DFT results

DFT (r2SCAN) predicts that the (011) surface of RhZn5 (Immm) (ending in half a plane of Zn over Zn and Rh) has a vacuum work function of 4.19 eV.
DFT (r2SCAN) predicts that Li3Rh2Ga3 (R3m) has a rhodium 4d density of states at the Fermi energy per eV per rhodium atom of 0.55, a gallium 4s density of states at the Fermi energy per eV per gallium atom of 0.045 and a gallium 4p density of states at the Fermi energy per eV per gallium atom of 0.42.
hybrid DFT (HSE06) predicts that SnSe2 (Fdd2) has a calculated E_gap of 2.30 eV. In the lab, SnSe2 (P-3m1) shows a band gap of 1.0 eV (n-type).
r2SCAN+U predicts that a random solid solution of FexSc1−xF3 (x = 0.5) (R-3c) has an alloy mixing energy E_mix of 7.6 meV/atom, an interaction parameter Ω of 0.121 eV per shared site, a net spin magnetic moment per atom of 0.00 μ_B/atom, a theoretical density of 3.17 g/cm³ and a (V − V_Vegard)/V_Vegard of -2.0 %.
MS0 gives Ta2Co (I4/mcm) ((110) biaxial strain, ε = +1%) a calculated E_gap of 0.00 eV. Experiment gives unstrained Ta2Co (C16, I4/mcm) a band gap of 0 eV (a metal, no gap).
DFT (r2SCAN) gives the (0001) surface of Mg2TiB4 (R-3m) (slab: large) an energy of hydrogen adsorption with the regularized-restored SCAN (r²SCAN) functional of -0.38 eV, an E_ads of CH3 (r2SCAN) of 0.59 eV and a r2SCAN adsorption energy of H relative to that of CH3 of -0.96 eV.
vdW-DF-cx predicts that Cd2HgSeTe2 (P3m1) has a calculated gap between the highest occupied and lowest unoccupied levels of 0.000 eV.
r2SCAN+rVV10 gives melt-quenched amorphous hafnium tantalum oxide (Ta/(Hf+Ta) = 0.21) (remark: a learned potential made the glass) a κ_min (Cahill-Pohl, 300 K) of 0.84 W/(m K), a κ_min (Cahill-Pohl, high-T limit) of 0.92 W/(m K), a longitudinal speed of sound of 4.39 km s⁻¹ and a transverse acoustic velocity of 2.31 km s⁻¹.
DFT (r2SCAN) predicts that Sc4BBi2 (I4/mmm) has a mean Bader effective charge QB of Sc of 1.49 e, a mean Bader effective charge QB of B of -2.40 e and a mean Bader effective charge QB of Bi of -1.77 e.
DFT (r2SCAN) predicts that Pb3Zr2TiO9 (Cm) has a compression modulus of 121 GPa.
r2SCAN+rVV10 predicts that NdH2I (R-3m) has a shortest Nd–H bond length of 2.31 Å and a shortest Nd–I bond length of 3.20 Å.
MACE-MPA-0 (machine-learned potential) predicts that Cu2CdSiSe4 (Ama2) has a mean atomic volume of 23.6 Å³/atom.
DFT (r2SCAN) gives Ag3Te (I4/mmm) a mean Bader effective charge QB of Ag of 0.11 e and a mean Bader effective charge QB of Te of -0.34 e.
DFT (r2SCAN) gives HfFeIrSn (F-43m) a color coordinate L* of 69, a color coordinate a* of 2, a b* of -4 and a C*ab of 4.
r2SCAN with spin–orbit coupling gives C10H18N4O4S3 (P-1) a spin splitting ΔEVB of 0.00 meV, an α (VB spin splitting) of 0.00 eV Å, a spin splitting of the conduction band of 0.00 meV and a conduction band spin splitting parameter αc of 0.00 eV Å.
MACE-MPA-0 (machine-learned potential) gives W8Al3C (P422) a mean atomic volume of 14.4 Å³/atom.
DFT-PBEsol predicts that Rh (P63/mmc) ((0001) biaxial strain, ε = -1%) has an electronic density of states near the Fermi level (within about 0.2 eV) of 1.410 states/eV per atom, a mean Fermi speed of 4.346 10⁵ m/s, a directionally averaged bare plasma frequency of 8.480 eV, a Drude plasma frequency for light polarized in the basal plane of 8.440 eV, a Drude plasma energy ħω_p along the c axis of 8.560 eV and a ρ0λ averaged over transport directions of 3.888 10⁻¹⁶ Ω m². In experiments on Rh (Fm-3m), the product of resistivity and mean free path is 4.5 10⁻¹⁶ Ω m² (film, by Fuchs' model, Fuchs-Sondheimer fit of resistivity against thickness). In experiments on unstrained Rh (Fm-3m), the plasma energy is 4.16 eV (from infrared Drude fit, optical).
DFT (r2SCAN) gives Hf2Co2Ir2InGa (P-4m2) a total DOS at the Fermi energy calculated with SOC of 0.28 per eV per atom.
DFT (r2SCAN) gives Bi2CrO6 (Aea2) an electron effective mass me* along the c direction of 1.0 m_e, a conduction-band effective mass along b of 1.2 m_e and a me*[100] of 1.7 m_e.
DFT-PBEsol predicts that In3GaAl2N6 (P3m1) ((0001) biaxial strain, ε = +2.4%) has a softest optical mode frequency at q = 0 (negative if unstable) of 56.19 cm⁻¹.
HISS predicts that V3Co (Pm-3n) has a calculated E_gap of 0.00 eV.
r2SCAN+rVV10 gives a (01-13)-oriented surface of SbTe2 (P-3m1) a surface energy γ of 0.25 J m-2.
DFT (r2SCAN) predicts that a neutral N vacancy in CaCN2 (R-3m) (N-rich) has an E_f (unrelaxed) of 4.23 eV and a Δμ_tot of 1 μB.
DFT (r2SCAN) predicts that La6In2Sb (P-62m) has a mean Bader effective charge QB of La of 0.93 e, a mean Bader effective charge QB of In of -1.81 e and a mean Bader effective charge QB of Sb of -1.94 e.
DFT (r2SCAN) gives PdAlCrO6 (P42nm) (at 600 K) a phonon thermal conductivity (κph) of 12 W/(m K), an isotopically pure κph of 12 W/(m K), a lattice thermal conductivity at a grain size of 100 nm of 7.9 W/(m K), a lattice contribution to the thermal diffusivity of 3.0 mm²/s, a volumetric specific heat at constant volume of 3.91 MJ/(m³ K) and an anharmonic phonon linewidth as a percentage of phonon frequency (weighted by heat capacity) of 1.9.
DFT (r2SCAN) gives La2NiPtN (P4/mmm) a magnitude of ms(Ni) with SOC of 0.41 μB and a net spin moment μS from a spin-orbit calculation of 0.59 μB per formula unit.
r2SCAN with spin–orbit coupling predicts that electron transport in RbOH (Cmc21) has a thermopower at 600 K for a doping level of 1e+18 cm⁻³ of -470 uV/K, a thermopower at 600 K for a doping level of 1e+19 cm⁻³ of -275 uV/K and a thermopower at 600 K for a doping level of 1e+20 cm⁻³ of -107 uV/K.
r2SCAN with HSE06 band edges gives SrSnO3 (Imma) (remark: The perfect crystal gains by a distortion that a defect or a carrier set off in another calculation, so it is probably unstable at 0 K, and these numbers are for the undistorted form) a p-type limit of EF − EV of 0.94 eV and a depth of the n-type pinning level below EC of -0.92 eV.
DFT (r2SCAN) gives ZrCu2Zn10 (Fmmm) a zirconium 4d density of states at the Fermi energy per eV per zirconium atom of 0.98, a copper 3d density of states at the Fermi energy per eV per copper atom of 0.078 and a zinc 3d density of states at the Fermi energy per eV per zinc atom of 0.007.
DFT-PBEsol predicts that KTaF6 (R-3m) has a calculated E_gap of 6.24 eV.
BEEF-vdW predicts that L10 VIr has an electronic density of states near the Fermi level (within about 0.4 eV) of 1.125 states/eV per atom.
SOGGA gives Hg2ZnSe3 (P3m1) (at 2 GPa) a softest optical mode frequency at q = 0 (negative if unstable) of 17.41 cm⁻¹.